DFT results

Ca3In4Al2 [C2/m] was studied in r2SCAN, where its shear modulus equals 27.5 GPa, its Young's modulus equals 67.2 GPa, its Poisson ratio equals 0.22, its density equals 4.52 g/cm³, its hydrostatic bulk modulus equals 33.2 GPa and its universal anisotropy index equals 2.0. C10H14N2O8P2Zn2 [P21/c, No. 14] was studied in r2SCAN+rVV10, where its shear modulus equals 7.6 GPa, its Young's modulus equals 20.5 GPa, its Poisson ratio equals 0.35, its density equals 2.07 g/cm³, its hydrostatic bulk modulus equals 20.7 GPa and its universal anisotropy index equals 1.7. Within r2SCAN, the Ba-Mg-Zn compound BaMg7Zn5 [Imm2, No. 44] is found to have a shear modulus of 32.9 GPa, a Young's modulus of 79.9 GPa, a Poisson ratio of 0.21, a density of 3.95 g/cm³, a hydrostatic bulk modulus of 46.6 GPa and a universal anisotropy index of 0.21. praseodymium silver arsenide (PrAgAs2) [Pnma, No. 62] was studied in r2SCAN, where its shear modulus equals 45.3 GPa, its Young's modulus equals 114 GPa, its Poisson ratio equals 0.26, its density equals 7.43 g/cm³, its hydrostatic bulk modulus equals 79.0 GPa and its universal anisotropy index equals 0.16. Within r2SCAN, Pd12P2H5 [P4mm, No. 99] is found to have a shear modulus of 46 GPa and a Young's modulus of 128 GPa. yttrium palladium gallium germanide (Y3Pd2Ga3Ge) [P-62m, No. 189] was studied in r2SCAN, where its shear modulus equals 46.1 GPa, its Young's modulus equals 119 GPa, its Poisson ratio equals 0.29, its density equals 7.01 g/cm³, its hydrostatic bulk modulus equals 92.5 GPa and its universal anisotropy index equals 0.02. Within r2SCAN+U, RbCoF3 [Pm-3m] is found to have a shear modulus of 41.4 GPa, a Young's modulus of 106 GPa, a Poisson ratio of 0.28, a density of 4.77 g/cm³, a hydrostatic bulk modulus of 81.2 GPa and a universal anisotropy index of 0.02. Measurements on RbCoF3 (Pm-3m) find a shear modulus of 39.68 GPa (cubic perovskite, 295 K, Hill average of single-crystal elastic constants, ultrasonic pulse), a Poisson's ratio of 0.287 (perovskite (cubic), 295 K, Hill average from single-crystal constants, ultrasonic pulse), a density of 4.76 g/cm³ (perovskite) and a bulk modulus of 80 GPa (from the measured elastic constants of Rousseau et al. 1974). Within r2SCAN, the Y-Mg-Ir-Zn compound Y3MgIr3Zn2 [Amm2, No. 38] is found to have a shear modulus of 41.5 GPa, a Young's modulus of 111 GPa, a Poisson ratio of 0.34, a density of 9.51 g/cm³, a hydrostatic bulk modulus of 113 GPa and a universal anisotropy index of 0.36. Within r2SCAN+rVV10, Ca(O2)2 [P2/m, No. 10] is found to have a shear modulus of 19.8 GPa, a Young's modulus of 50.9 GPa, a Poisson ratio of 0.29, a density of 2.60 g/cm³, a hydrostatic bulk modulus of 26.4 GPa and a universal anisotropy index of 14. the Ni-Pt compound Ni2Pt [Cmcm, No. 63] was studied in r2SCAN, where its shear modulus equals 92.2 GPa, its Young's modulus equals 244 GPa, its Poisson ratio equals 0.32, its density equals 14.1 g/cm³, its hydrostatic bulk modulus equals 229 GPa and its universal anisotropy index equals 0.51. scandium gallium oxide (Sc6Ga2O) [Fm-3m, No. 225] was studied in r2SCAN, where its shear modulus equals 43 GPa and its Young's modulus equals 111 GPa. CuSc6Se3S2 [C2/m, No. 12] was studied in r2SCAN, where its shear modulus equals 54.9 GPa, its Young's modulus equals 136 GPa, its Poisson ratio equals 0.23, its density equals 4.55 g/cm³, its hydrostatic bulk modulus equals 85.3 GPa and its universal anisotropy index equals 0.46. Within r2SCAN, the Sc-Ir-Ag-Ga compound Sc2IrAgGa4 [Amm2, No. 38] is found to have a shear modulus of 53.4 GPa, a Young's modulus of 139 GPa, a Poisson ratio of 0.30, a density of 8.14 g/cm³, a hydrostatic bulk modulus of 117 GPa and a universal anisotropy index of 0.80. Within r2SCAN, ordered Ta0.5Nb0.5Au [Cmm2, No. 35] is found to have a shear modulus of 32.7 GPa, a Young's modulus of 92.4 GPa, a Poisson ratio of 0.41, a density of 15.7 g/cm³, a hydrostatic bulk modulus of 177 GPa and a universal anisotropy index of 2.5. K3Cu8S6 [C2/m] was studied in r2SCAN, where its shear modulus equals 18.0 GPa, its Young's modulus equals 47.6 GPa, its Poisson ratio equals 0.32, its density equals 4.36 g/cm³, its hydrostatic bulk modulus equals 41.6 GPa and its universal anisotropy index equals 1.3. In experiments on it, the density is 4.24 g/cm³ (monoclinic, X-ray density). Within r2SCAN, terbium palladium silicide (TbPd2Si2) [I4/mmm, No. 139] is found to have a shear modulus of 60 GPa and a Young's modulus of 159 GPa.